DFT results

We ran DFT-r2SCAN on SrAlSi (P-6m2) and found that its percentage change in lattice constant a for a volume change of 1% is 0.22 and its percentage change in lattice constant c for a volume change of 1% is 0.56.
When Na$_{5}$Mg$_{2}$Tl$_{4}$ (#10) is calculated with DFT-r2SCAN, the heat of formation is -0.12 eV per atom.
When melt-quenched amorphous Si–C–N–H (29 at.% Si, 36 at.% C, 9 at.% N and 26 at.% H, mass density 1.934 g cm⁻³) is calculated with r²SCAN+rVV10 (remark: a learned potential made the glass; this method failed its lab check; its conductivities tend to be low), the Allen–Feldman κ at 100 K is 0.297 W/(m·K), the Allen–Feldman κ at 150 K is 0.444 W/(m·K), the Allen–Feldman κ at 200 K is 0.551 W/(m·K), the Allen–Feldman κ at 250 K is 0.627 W/(m·K), the Allen–Feldman κ at 400 K is 0.753 W/(m·K) and the Allen–Feldman κ at 500 K is 0.794 W/(m·K).
We ran r²SCAN+rVV10 on C16H12FeN8 (C2/c) and found that its magnetic moment is 0.00 μ_B/atom.
We ran r²SCAN+rVV10 shifted to the HSE06 gap on Rb$_{3}$NaS$_{2}$ (#72) and found that its static refractive index n(0) is 1.84, its optical dielectric constant is 3.37, its refractive index at a wavelength of 589 nm is 1.91, its long-wavelength birefringence is 0.028, its birefringence at a wavelength of 589 nm is 0.039 and its reciprocal dispersive power is 14.
We ran Boltzmann equation in PET-MAD, on a structure that the potential relaxed and DFT didn't on Y$_{2}$O$_{2}$Te (#139) (temperature: 300) and found that its relative coherence contribution to the lattice thermal conductivity at room temperature (BTE, machine-learned potential) is 1.17 %, its fractional four-phonon scattering rate Γ$_{4}$/Γ$_{tot}$ of heat-carrying phonons at room temperature from the Boltzmann transport equation (BTE) using an ML interatomic potential is 10.0 %, its mean free path above which phonons carry half of the heat at room temperature (Boltzmann transport, machine-learned potential) is 20.6 nm, its phonon thermal conductivity along a at room temperature from the BTE with MLIP force constants is 13.84 W/(m·K), its κ$_{ph}$,b (300 K, MLIP + BTE) is 13.84 W/(m·K) and its lattice thermal conductivity along [001] at room temperature obtained by solving the BTE with MLIP force constants is 5.06 W/(m·K).
We ran DFT-r2SCAN on Ni$_{5}$Be$_{4}$Zn (#166) and found that its density is 7.02 g cm⁻³, its energy relative to the most stable decomposition products is 56 meV per atom, its cohesive energy (E$_{coh}$) is 4.36 eV per atom and its Fermi-level density of states is 0.45 per eV per atom.
We ran DFT-r2SCAN on Ba$_{13}$Bi$_{11}$O$_{36}$($\bar{1}$21) (#2) (outermost layer O, subsurface Ba$_{12}$O$_{10}$) and found that its workfunction is 2.59 eV.
As measured, WO3 (phase not stated) has a band gap of 2.8 eV (indirect, approximate). When WO3 (P-421m) is calculated with DFT (LDA), the calculated largest eigenvalue gap in the neighborhood of the Fermi level is 1.098 eV and the calculated energy of the lowest unoccupied state relative to the highest occupied state is 1.098 eV.
In the lab, Ti2CN (alloy, Fm-3m) shows a Young's modulus of 430 GPa (sound velocity) and a Poisson's ratio of 0.17 (sound velocity). When Ti2CN (P4/mmm) is calculated with DFT-r2SCAN, the modulus of rigidity (G) is 214 GPa, the Young's modulus of elasticity is 513 GPa, the ν is 0.20, the density is 5.17 g cm⁻³, the modulus of hydrostatic compression is 282 GPa and the A^U is 0.01.
When C6H16Br4N2Pb (P21/c) is calculated with r²SCAN+rVV10, the calculated spin-orbit-corrected direct band-gap energy is 2.20 eV.
When NaLiCuOF$_{2}$ (#1) is calculated with DFT-r2SCAN (remark: the magnetic order is undecided), the magnetic moment is 0.17 μ_B/atom.
We ran MS0 on In4AlP4Sb (Cm) and found that its calculated band gap is 0.00 eV.
We ran r²SCAN+rVV10 on K3La2SmS6 (C2/m) and found that its electron density-of-states effective mass is 1.5 m0, its effective conduction band density of states (300 K) is 4.6e+19 cm⁻³, its energy offset of the second conduction band from the first is 0.28 eV, its effective hole mass is 1.4 m0, its density-of-states mass m$_{d}$* for holes is 2.3 m0 and its hole effective density of states (Nv) at room temperature is 8.6e+19 cm⁻³.
When Nb$_{2}$S$_{3}$ (#12) is calculated with DFT-r2SCAN, the single-crystal elastic constant C11 is 126 GPa, the single-crystal elastic constant C12 is 65.5 GPa, the single-crystal elastic constant C13 is 62.3 GPa, the single-crystal elastic constant C23 is 69.2 GPa and the single-crystal elastic constant C33 is 170 GPa.
When Co$_{3}$MnO$_{8}$ (#164) is calculated with DFT-r2SCAN, the calculated band gap is 0.00 eV.
When a neutral molybdenum monovacancy (V$_{\mathrm{Mo}}$) in BaMo(AsO$_{4}$)$_{2}$ (#12) is calculated with r²SCAN+U, the vacancy-induced change in total magnetic moment is 2 Bohr magnetons.
We ran r²SCAN+rVV10 on C$_{10}$H$_{13}$NO$_{4}$ (#2) and found that its first-neighbor distance r(H–N) is 1.01 Å, its first-neighbor distance r(C–H) is 1.09 Å, its first-neighbor distance r(C–O) is 1.22 Å, its first-neighbor distance r(C–N) is 1.31 Å and its C–C nearest-neighbor distance is 1.41 Å.
We ran DFT-HSE06 on Sr$_{2}$La$_{2}$Mg$_{2}$TaSbO$_{12}$ (#4) and found that its magnetic moment is 0.00 μ_B/atom.
We ran DFT-r2SCAN on WFe$_{2}$Ni$_{2}$ (#12) and found that its magnetisation μ$_{0M}$ is 1.02 T and its P(E$_{F}$) is -51 %.
When Pd$_{12}$AgBi$_{3}$ (#123) is calculated with DFT-r2SCAN, the interband imaginary permittivity ε″ at 3 eV is 12 and the interband imaginary permittivity ε″ at 5 eV is 6.4.
We ran an optimally tuned hybrid (PBE-based) on Sr$_{3}$Al$_{2}$As$_{4}$ (#15) and found that its tuned short-range exact-exchange mixing parameter is 28.3 % and its Wannier spread Ω of the orbital used for tuning is 3.44 Å².
We ran DFT-r2SCAN on B$_{4}$P$_{3}$Sb (#38) and found that its cell volume per atom is 13.2 Å³ per atom.
We ran r²SCAN + SOC on HgZnSe$_{2}$ (#33) (remark: The undoped crystal's own electrons and holes change the coefficient by 10 μV/K or more up to 10¹⁸ per cm³ at 600 K and up to 10¹⁹ at 900 K, and the second set's often at heavier doping and lower temperature too. Those values, of which some even have their sign reversed, hang on the gap, and on giving electrons and holes the same relaxation time. r2SCAN usually makes a gap too narrow. HSE06 gives these bands a gap of 0.97 eV) and found that its electrical conductivity per relaxation time σ/τ of the undoped material at 600 K is 0.039 ×10¹⁸ per Ω m s and its electrical conductivity per relaxation time σ/τ of the undoped material at 900 K is 0.30 ×10¹⁸ per Ω m s.
We ran DFT-r2SCAN on Y$_{3}$Ni$_{4}$Ge$_{4}$ (#71) and found that its interband imaginary permittivity ε″ at 0.5 eV is 81, its interband imaginary permittivity ε″ at 0.75 eV is 52, its interband imaginary permittivity ε″ at 1 eV is 24, its interband imaginary permittivity ε″ at 1.25 eV is 18, its interband imaginary permittivity ε″ at 1.5 eV is 13 and its interband imaginary permittivity ε″ at 2 eV is 12.
We ran DFT-r2SCAN on SrSbF$_{7}$ (#2) and found that its single-crystal elastic constant C45 is 0.7 GPa, its single-crystal elastic constant C46 is 0.7 GPa and its single-crystal elastic constant C56 is 3.2 GPa.
We ran r²SCAN with HSE06 band edges on N on S's site in Ag2ZnSnS4 (I-4) and found that its unpaired-electron count n$_{unp}$ at a net charge of 0 is 1 and its unpaired-electron count n$_{unp}$ at a net charge of -1 is 0.00.
We ran HSEsol on CsGdHgSe$_{3}$ (#63) and found that its heat of formation is -1.43 eV per atom.
We ran r²SCAN+rVV10 with HSE06 band edges on interstitial F in zinc-blende InP (F-43m) (remark: further charges may be stable) and found that its (+/-) transition level above the valence band is 0.10 eV and its (+/-) transition level below the conduction band is 1.31 eV.
When BaMg$_{2}$PtGe (#107) is calculated with DFT-r2SCAN, the bare intraband plasma frequency ħω_p is 3.85 eV, the unscreened plasma energy (minimum over polarisation directions) is 2.89 eV, the lowest plasmon energy is 11.16 eV, the localised surface plasmon Q factor (−ε$_{1}$/ε$_{2}$) for 633 nm light is 0.08, the absorptance averaged over the solar spectrum in the opaque limit is 47 % and the visible light transmittance of a 10 nm film is 26 %.
We ran r²SCAN+rVV10 shifted to the HSE06 gap on RbNaMgBr$_{4}$ (#11) and found that its static refractive index n(0) is 1.68, its optical dielectric constant is 2.81, its refractive index at a wavelength of 589 nm is 1.70, its long-wavelength birefringence is 0.011, its birefringence at a wavelength of 589 nm is 0.011 and its reciprocal dispersive power is 37.
When MgHf$_{2}$Au$_{3}$ (#123) (P = 10 GPa) is calculated with DFT-r2SCAN, the softest optical mode frequency at q = 0 (negative if unstable) is 61.97 cm⁻¹.